We ran r2SCAN+rVV10 on Ni2Te (P-3m1) and found that its shortest Ni–Ni distance is 2.40 Å and its Ni–Te nearest-neighbor distance is 2.48 Å. We ran LDA on Y2SeO6 (I-42m) and found that its theoretical Eg (direct) is 3.811 eV. When AlHf2N MAX phase (P6_3/mmc) is calculated with r²SCAN, the rms vibrational amplitude of hafnium along a single axis at T = 298 K is 0.053 Å, the rms vibrational amplitude of aluminum along a single axis at T = 298 K is 0.088 Å and the rms vibrational amplitude of nitrogen along a single axis at T = 298 K is 0.062 Å. We ran r²SCAN on Ni9V2Ge (P4/mmm) and found that its total magnetic moment per atom is 0.00 Bohr magnetons per atom. When Al3AuSr (I4mm) is calculated with SOGGA, the volume per atom is 20.9 Å³ per atom. When ilmenite NaSbO3 is calculated with r²SCAN, the formation enthalpy is -1.79 eV/atom. We ran diffusion Monte Carlo on cohesion (with LDA's fixed nodes, against r2SCAN) on Al2CaO4 (P6_3) and found that its DMC correction to E_coh is -0.04 eV/atom. We ran PET-OMat-S (machine-learned potential) on AgAu2Cu2 (C2/c) (under biaxial strain of -0.75% in the (001) plane) and found that its strain energy per atom is 0.879 meV per atom and its mean in-plane stress σ∥ (positive = tensile) is -1.217 GPa. When the (10-10) surface of CuSCN (P63mc) is calculated with r²SCAN, the surface energy is 0.15 J/m2. We ran r²SCAN on Ni8Ge2P (Immm) and found that its free-carrier plasma frequency is 3.84 eV, its root-mean-square Fermi velocity is 3.44 ×10⁵ m/s, its figure of merit ρ0λ is 12.4 ×10⁻¹⁶ Ω m², its minimum plasma frequency is 3.24 eV, its largest intraband plasma frequency is 4.80 eV and its ρ0λ along the best axis is 7.77 ×10⁻¹⁶ Ω m². When Li2WP2O8 (P2_1/c) is calculated with r2SCAN+U, the Curie point is 9.1 K, the mean-field critical temperature is 12 K, the Weiss constant θ is 12 K, the bandwidth of the spin-wave dispersion is 4.6 meV, the spin-wave stiffness is 17 meV Å² and the micromagnetic exchange stiffness is 0.09 pJ/m. When ordered ZrNiGe0.5Si0.5 (P4mm) is calculated with r2SCAN+rVV10, the volume per atom is 15.3 Å³ per atom. When Pt6Fe5V (Cmmm) is calculated with r2SCAN + spin-orbit coupling, the net spin magnetization is 1.08 T. We ran HSE on Zr2PrF11 (Ibam) (remark: 4f levels left out) and found that its theoretical Eg^dir is 8.33 eV. When Ni4Ti3 (R-3) is calculated with r²SCAN, the ρλ along the worst axis is 20.7 ×10⁻¹⁶ Ω m². When BaCu2Ga (R-3m) is calculated with r²SCAN, the ρ is 6.17 g/cc, the E_compound − E_competing phases is 5 meV per atom, the cohesive energy Ec is 3.42 eV/atom and the N(EF) is 0.45 per eV per atom. When Y4GeCBi (Cmcm) is calculated with r²SCAN, the free-carrier plasma frequency is 2.39 eV, the root-mean-square Fermi velocity is 3.16 ×10⁵ m/s, the figure of merit ρ0λ is 29.6 ×10⁻¹⁶ Ω m², the minimum plasma frequency is 2.29 eV, the largest intraband plasma frequency is 2.48 eV and the ρ0λ along the best axis is 28.4 ×10⁻¹⁶ Ω m². When CdCu2GeSe2Te2 (Fmm2) (-0.8% axial strain in the [100] direction) is calculated with BEEF-vdW, the DOS within ~0.2 eV of EF is 0.084 states/eV per atom, the strain energy per atom is 0.301 meV per atom and the σ_uniaxial (tensile > 0) is -0.411 GPa. We ran GGA-PBEsol on Mg5Ag4Cu (P4/mmm) and found that its formation enthalpy is -0.21 eV/atom. When AgCoPO4 (I-4) is calculated with r2SCAN+U, the B/G ratio is 5.38, the P-wave velocity VP is 4.76 km/s, the sound velocity vT (shear mode) is 1.84 km/s, the average elastic wave velocity vm is 2.08 km/s, the characteristic Debye temperature Θ is 255 K and the minimum phonon thermal conductivity is 0.79 W/m·K. We ran HSE on Na2CrF4 (P21/c) and found that its unit cell dimension a is 3.384 Å, its b lattice parameter is 9.515 Å and its length of lattice vector c is 5.682 Å. Experiment gives it a = 3.348 Å (single crystal, single-crystal X-ray diffraction, on the paper's own axes). When Ba2LaTi3O9 (Cmmm) is calculated with HSE, the theoretical bandgap Eg for a single spin orientation is 4.07 eV. When TiCr2Tl2Se6 (C2/m) is calculated with r2SCAN+rVV10, the μ_0M_s is 0.26 T. We ran r2SCAN+rVV10 on C10H8CdCl2I2N2 (P2_1/c) and found that its stiffness coefficient c46 is -6.0 GPa. When KLaFeC6N6 (P-31c) is calculated with r²SCAN, the E above hull is 131 meV per atom, the cohesive energy Ec is 5.92 eV/atom and the ρ is 2.36 g/cc. When Sn3BaSb2 (C2/m) is calculated with r2SCAN+rVV10, the formation enthalpy is -0.38 eV/atom. We ran r2SCAN+U on Rh2MgGe2O8 (Imm2) and found that its volume per atom is 11.3 Å³ per atom. We ran HSE on Al3N2As (I-4m2) and found that its frequency of the lowest Γ-point optical mode (negative values denote imaginary frequencies) is 145.4 1/cm. We ran r2SCAN+U on PuRb2Cl5 (Pnma) and found that its E above hull is 0.0 meV per atom and its ρ is 4.07 g/cc. We ran r²SCAN on MgAu6Ge (P4/mmm) and found that its Im ε_inter at ħω = 0.5 eV is 118, its Im ε_inter at ħω = 0.75 eV is 102, its Im ε_inter at ħω = 1 eV is 47, its Im ε_inter at ħω = 1.25 eV is 29, its Im ε_inter at ħω = 1.5 eV is 20 and its Im ε_inter at ħω = 2 eV is 14. When OsMg2BaH8 (P4_2/mmc) is calculated with r²SCAN, the ρ is 4.79 g/cc. When a face-centered cubic Pt(111) contact to cubic HfO2(111) is calculated with r2SCAN+rVV10 with HSE06 band edges (remark: this method failed a lab check: a barrier's change between two metals on one substrate), the Schottky barrier Φn is 2.81 eV and the Schottky barrier Φp is 2.62 eV. In the lab, Pt on HfO2 shows a Schottky barrier for electrons of 3.3 eV (film, from band gap minus valence band offset, XPS) and a Schottky barrier for holes of 2.8 eV (film, valence band top relative to Pt Fermi level, XPS).